Q: What does SevenNet-l3i5 (machine-learned potential) give for Rb2SeBr4 (I4/mmm)?
A: The lowest optical phonon at the zone centre (negative if imaginary) is 24.52 cm⁻¹.

Q: What does HSE06 give for epsilon-elemental iron (shear strain of +2.25% between the [0001] and [1-100] directions)?
A: The lowest optical phonon at the zone centre (negative if imaginary) is 252.7 cm⁻¹.

Task: estimate the r2SCAN result for Ru2Co2Ni (I4mm) (remark: doubtful).
Answer: lowest optical phonon at the zone centre (negative if imaginary) 117.3 cm⁻¹

Q: What does r2SCAN give for Mg2NiN2 (C2/m) (+3% biaxial strain in the (001) plane)?
A: The lowest optical phonon at the zone centre (negative if imaginary) is 138.4 cm⁻¹.

Task: estimate the PBEsol result for PdSbAs (Pmn21) (+1.6% biaxial strain in the (001) plane).
Answer: lowest optical phonon at the zone centre (negative if imaginary) 78.25 cm⁻¹

Q: What does HSE06 give for Au2AgZn (Fm-3m) (16 GPa)?
A: The lowest optical phonon at the zone centre (negative if imaginary) is 112.4 cm⁻¹.

Q: What does r2SCAN give for BaSrCuO2Se (I4/mmm) (+1.5% biaxial strain in the (001) plane, other dimensions held)?
A: The lowest optical phonon at the zone centre (negative if imaginary) is 78.96 cm⁻¹.

Q: What does HSEsol give for Pt3Cu2Ge (Cmmm)?
A: The lowest optical phonon at the zone centre (negative if imaginary) is 54.53 cm⁻¹.

Q: What does PBEsol give for Pb4SnTe5 (R-3m)?
A: The lowest optical phonon at the zone centre (negative if imaginary) is 32.90 cm⁻¹, the mean lattice thermal conductivity at 300 K is 1.732 W/(m K), the lattice thermal conductivity across the c axis at 300 K is 1.687 W/(m K), the lattice thermal conductivity along the c axis at 300 K is 1.824 W/(m K) and the mean lattice thermal conductivity at 300 K with a single isotope of each element is 1.738 W/(m K).
As measured, Pb0.8Sn0.2Te (alloy, Fm-3m) has a thermal conductivity of 0.92 W/(m K) (295 K, less the electrons' part).

Task: estimate the PBEsol result for NiCu4 (I4/m) (under biaxial strain of -1.2% in the (001) plane).
Answer: lowest optical phonon at the zone centre (negative if imaginary) 174.9 cm⁻¹

Task: estimate the PET-OMAD-S (machine-learned potential) result for ordered Ga0.25Al0.75As0.5P0.25Sb0.25 (Pm) (under biaxial strain of -1% in the (001) plane).
Answer: lowest optical phonon at the zone centre (negative if imaginary) 47.41 cm⁻¹

Task: estimate the PET-OMat-S (machine-learned potential) result for ordered Mg0.2Cd0.4Hg0.4Te (R3m).
Answer: lowest optical phonon at the zone centre (negative if imaginary) 17.01 cm⁻¹

Task: estimate the PET-MAD-S 1.6 (machine-learned potential) result for Ga2Se2Te (I4_1md) (under biaxial strain of -4.5% in the (110) plane).
Answer: lowest optical phonon at the zone centre (negative if imaginary) 48.26 cm⁻¹

Q: What does PET-MAD-S 1.6 (machine-learned potential) give for IrSiTe (P2_1/c)?
A: The lowest optical phonon at the zone centre (negative if imaginary) is 91.07 cm⁻¹, the mean lattice thermal conductivity at 300 K is 28.78 W/(m K) and the mean lattice thermal conductivity at 300 K with a single isotope of each element is 29.97 W/(m K).

Task: estimate the r2SCAN result for Ta2BeNb3 (R-3m).
Answer: lowest optical phonon at the zone centre (negative if imaginary) -31.30 cm⁻¹

Task: estimate the HSE06+D3(BJ) result for Ga6Se5S (P3m1) (1.5 GPa).
Answer: lowest optical phonon at the zone centre (negative if imaginary) 23.89 cm⁻¹